Rh2NiGe [P4/mmm]; PET-OMat-S (machine-learned potential); elastic stiffness constant C$_{44}$: 102.4 GPa; Hill-averaged Poisson ratio: 0.339; aggregate compressional wave velocity V$_P$: 5.398 km s⁻¹; aggregate shear-wave velocity V$_S$: 2.664 km s⁻¹; Debye temperature from elastic constants: 375.7 K
La2ScZn [P4mm]; PET-OMat-S (machine-learned potential); elastic stiffness constant C$_{44}$: 29.18 GPa; Hill-averaged Poisson ratio: 0.220; aggregate compressional wave velocity V$_P$: 3.134 km s⁻¹; aggregate shear-wave velocity V$_S$: 1.878 km s⁻¹; Debye temperature from elastic constants: 204.5 K
Sc$_3$GeN$_2$ [P6$_3$/mmc, No. 194]; PET-MAD-S 1.6 (machine-learned potential); elastic stiffness constant C$_{44}$: 124.6 GPa; Hill-averaged Poisson ratio: 0.179; aggregate compressional wave velocity V$_P$: 8.046 km s⁻¹; aggregate shear-wave velocity V$_S$: 5.032 km s⁻¹; Debye temperature from elastic constants: 687.0 K
Pb$_2$In$_2$KCs [P4mm, No. 99]; GGA-PBEsol; elastic stiffness constant C$_{44}$: 5.35 GPa; Hill-averaged Poisson ratio: 0.280; aggregate compressional wave velocity V$_P$: 2.077 km s⁻¹; aggregate shear-wave velocity V$_S$: 1.148 km s⁻¹; Debye temperature from elastic constants: 114.4 K
AlCoPtY$_3$Mg$_3$ [P$\bar{6}$, No. 174]; MACE-MPA-0 (machine-learned potential); elastic stiffness constant C$_{44}$: 51.05 GPa; Hill-averaged Poisson ratio: 0.340; aggregate compressional wave velocity V$_P$: 4.140 km s⁻¹; aggregate shear-wave velocity V$_S$: 2.040 km s⁻¹; Debye temperature from elastic constants: 243.5 K
AlFe$_6$Ge [P4/mmm, No. 123]; PET-OMat-S (machine-learned potential); elastic stiffness constant C$_{44}$: 109.6 GPa; Hill-averaged Poisson ratio: 0.312; aggregate compressional wave velocity V$_P$: 5.391 km s⁻¹; aggregate shear-wave velocity V$_S$: 2.816 km s⁻¹; Debye temperature from elastic constants: 408.5 K
Al$_3$Ga$_5$N$_4$P$_4$ [R3m, No. 160]; SevenNet-0 (machine-learned potential); elastic stiffness constant C$_{44}$: 40.60 GPa; Hill-averaged Poisson ratio: 0.323; theoretical Vickers hardness (H$_v$, empirical model): 6.095 GPa; aggregate compressional wave velocity V$_P$: 6.177 km s⁻¹; aggregate shear-wave velocity V$_S$: 3.159 km s⁻¹; Debye temperature from elastic constants: 421.3 K
C40 WSi$_2$; GGA-PBEsol; elastic stiffness constant C$_{44}$: 145.8 GPa; Hill-averaged Poisson ratio: 0.226; aggregate compressional wave velocity V$_P$: 6.689 km s⁻¹; aggregate shear-wave velocity V$_S$: 3.982 km s⁻¹; Debye temperature from elastic constants: 553.5 K [expt.: WSi2 (I4/mmm): Poisson's ratio 0.15 (single crystal, ultrasonic pulse echo at room temperature), Debye temperature 625 K (single crystal, from elastic constants, from pulse-echo elastic constants at room temperature)]
FePt3Ni12 [P4/mmm]; MACE-MPA-0 (machine-learned potential); elastic stiffness constant C$_{44}$: 126.5 GPa; Hill-averaged Poisson ratio: 0.308; aggregate compressional wave velocity V$_P$: 5.382 km s⁻¹; aggregate shear-wave velocity V$_S$: 2.834 km s⁻¹; Debye temperature from elastic constants: 412.5 K
InCo$_2$Ge$_2$ [P$\bar{3}$m1, No. 164]; PET-OMat-S (machine-learned potential); elastic stiffness constant C$_{44}$: 33.03 GPa; Hill-averaged Poisson ratio: 0.366; aggregate compressional wave velocity V$_P$: 4.456 km s⁻¹; aggregate shear-wave velocity V$_S$: 2.047 km s⁻¹; Debye temperature from elastic constants: 274.8 K
AlGa$_2$MgCa [I$\bar{4}$m2, No. 119]; MACE-MPA-0 (machine-learned potential); elastic stiffness constant C$_{44}$: 31.09 GPa; Hill-averaged Poisson ratio: 0.253; aggregate compressional wave velocity V$_P$: 4.943 km s⁻¹; aggregate shear-wave velocity V$_S$: 2.842 km s⁻¹; Debye temperature from elastic constants: 338.4 K
Al$_3$PtTa$_2$ [R$\bar{3}$m, No. 166]; MACE-MPA-0 (machine-learned potential); elastic stiffness constant C$_{44}$: 96.50 GPa; Hill-averaged Poisson ratio: 0.293; aggregate compressional wave velocity V$_P$: 5.477 km s⁻¹; aggregate shear-wave velocity V$_S$: 2.962 km s⁻¹; Debye temperature from elastic constants: 395.0 K
AlGa$_2$PSb$_2$ [P3m1, No. 156]; PET-OMat-S (machine-learned potential); elastic stiffness constant C$_{44}$: 26.70 GPa; Hill-averaged Poisson ratio: 0.256; theoretical Vickers hardness (H$_v$, empirical model): 4.572 GPa; aggregate compressional wave velocity V$_P$: 4.519 km s⁻¹; aggregate shear-wave velocity V$_S$: 2.590 km s⁻¹; Debye temperature from elastic constants: 285.4 K
CoAg$_2$Ru$_2$ [R3m, No. 160]; MACE-MPA-0 (machine-learned potential); elastic stiffness constant C$_{44}$: 34.32 GPa; Hill-averaged Poisson ratio: 0.319; aggregate compressional wave velocity V$_P$: 4.698 km s⁻¹; aggregate shear-wave velocity V$_S$: 2.422 km s⁻¹; Debye temperature from elastic constants: 327.9 K
Pd$_3$CoGe$_2$Si$_2$ [P4mm, No. 99]; PET-OMat-S (machine-learned potential); elastic stiffness constant C$_{44}$: 73.42 GPa; Hill-averaged Poisson ratio: 0.357
In$_2$ZnZr$_3$ [P4/mmm, No. 123]; PET-MAD-S 1.6 (machine-learned potential); elastic stiffness constant C$_{44}$: 61.62 GPa; Hill-averaged Poisson ratio: 0.338; aggregate compressional wave velocity V$_P$: 4.147 km s⁻¹; aggregate shear-wave velocity V$_S$: 2.053 km s⁻¹; Debye temperature from elastic constants: 249.8 K
L12 Rh$_3$Ta; DFT-LDA; elastic stiffness constant C$_{44}$: 220.6 GPa; Hill-averaged Poisson ratio: 0.263; aggregate compressional wave velocity V$_P$: 6.148 km s⁻¹; aggregate shear-wave velocity V$_S$: 3.486 km s⁻¹; Debye temperature from elastic constants: 479.5 K
MgSr$_2$Te$_3$ [P$\bar{3}$m1, No. 164]; PET-OMat-S (machine-learned potential); elastic stiffness constant C$_{44}$: 24.28 GPa; Hill-averaged Poisson ratio: 0.270; aggregate compressional wave velocity V$_P$: 3.624 km s⁻¹; aggregate shear-wave velocity V$_S$: 2.036 km s⁻¹; Debye temperature from elastic constants: 208.2 K
TiTaSi [I4/mmm, No. 139]; PET-OMat-S (machine-learned potential); elastic stiffness constant C$_{44}$: 98.88 GPa; Hill-averaged Poisson ratio: 0.273; aggregate compressional wave velocity V$_P$: 5.637 km s⁻¹; aggregate shear-wave velocity V$_S$: 3.149 km s⁻¹; Debye temperature from elastic constants: 416.8 K
Zn$_3$Hg$_4$CdSe$_8$ [R3m, No. 160]; Stillinger-Weber (force field); elastic stiffness constant C$_{44}$: 18.78 GPa; Hill-averaged Poisson ratio: 0.323; aggregate compressional wave velocity V$_P$: 3.561 km s⁻¹; aggregate shear-wave velocity V$_S$: 1.822 km s⁻¹; Debye temperature from elastic constants: 205.4 K
CuPd$_6$Fe [P4/mmm, No. 123]; EAM (force field); elastic stiffness constant C$_{44}$: 79.18 GPa; Hill-averaged Poisson ratio: 0.368; aggregate compressional wave velocity V$_P$: 4.823 km s⁻¹; aggregate shear-wave velocity V$_S$: 2.204 km s⁻¹; Debye temperature from elastic constants: 306.3 K
hexagonal close-packed Li; PET-OMAD-S (machine-learned potential); elastic stiffness constant C$_{44}$: 4.72 GPa; frequency of the highest optical mode at Γ in the computed cell: 326.1 cm^-1; Hill-averaged Poisson ratio: 0.344; aggregate compressional wave velocity V$_P$: 5.755 km s⁻¹; aggregate shear-wave velocity V$_S$: 2.809 km s⁻¹; Debye temperature from elastic constants: 344.6 K [expt.: Debye temperature 355 K (hcp, calorimetric, low-temperature limit); Li (Im-3m): Poisson's ratio 0.362, longitudinal speed of sound 5.48 km/s (polycrystal, 295 K, ultrasonic pulse-echo), transverse speed of sound 2820 m/s (at 12 MHz)]
IrCaRbH$_6$ [F$\bar{4}$3m, No. 216]; DFT-LDA; elastic stiffness constant C$_{44}$: 7.42 GPa; Hill-averaged Poisson ratio: 0.373; aggregate compressional wave velocity V$_P$: 3.396 km s⁻¹; aggregate shear-wave velocity V$_S$: 1.529 km s⁻¹; Debye temperature from elastic constants: 224.2 K
IrBaAs$_2$ [R$\bar{3}$m, No. 166]; SevenNet-0 (machine-learned potential) (remark: doubtful: it relaxed to a cell whose proportions differ from the given one's by over 8%); elastic stiffness constant C$_{44}$: 15.11 GPa; Hill-averaged Poisson ratio: 0.426; aggregate compressional wave velocity V$_P$: 3.438 km s⁻¹; aggregate shear-wave velocity V$_S$: 1.233 km s⁻¹; Debye temperature from elastic constants: 145.8 K